DFT results

Crystal; Space group; System; Functional; Remark; Result; observed
B2O3; #63; -; r2SCAN+rVV10; -; atomic volume 9.5 Å³ per atom; B2O3 (P3121): volume 9.05 Å³/atom (diffraction)
AlBeGaTe4; #82; -; r2SCAN+rVV10; -; theoretical smallest valence-to-conduction band separation at the same k-point 1.95 eV; -
Fe3Ga2Ir3; #166; -; r²SCAN; the magnetic order is undecided; "largest atomic magnetic moment 3.19 Bohr magnetons; saturation magnetisation μ_0M_s 1.05 T; magnitude of the spin polarisation P at the Fermi energy 24 %; energetic preference for ferromagnetism over the lowest-lying alternative ordering 0.0 meV per magnetic atom"; -
CdNa2Se2; #36; -; r2SCAN+rVV10; -; atomic volume 24.6 Å³ per atom; -
cubic BaMoO3; -; -; r²SCAN; -; net spin moment 0.00 Bohr magnetons per atom; -
Fe2GeN3; #36; double counting: following, kelvin: 600; PBEsol+DMFT at 600 K, paramagnetic; -; "DMFT gap in the paramagnetic phase 0.0 eV; maximum persistent local magnetic moment along one axis in the paramagnetic state (DMFT) 4.0 Bohr magnetons; largest equal-time local moment along one axis in DMFT 4.03 Bohr magnetons"; -
CoO2Pt; #166; -; GGA-PBE; doubtful: it includes the strain energy of another functional's geometry; formation enthalpy -0.85 eV per atom; -
Si: the Si(001) surface with 1 C, 2 Ge and 1 H added, structure 87b69d; -; -; PBEsol; -; energy relative to the starting structure -0.50 eV; -
AsBMo2; #187; -; r²SCAN; -; intrinsic resistivity at 300 K 26.3 micro-ohm cm; -
CaInSe2; #129; -; r2SCAN+rVV10; -; net spin moment 0.00 Bohr magnetons per atom; -
AsNaZn; #129; -; PET-OMAD-S+D3(BJ) (machine-learned potential); -; formation enthalpy -0.40 eV per atom; -
AsBeCu; #216; -; r2SCAN+rVV10; -; "mass per unit volume 5.79 g/cm3; signed distance to the hull of all other phases (positive above) 184 meV per atom; E_coh 3.66 eV per atom"; -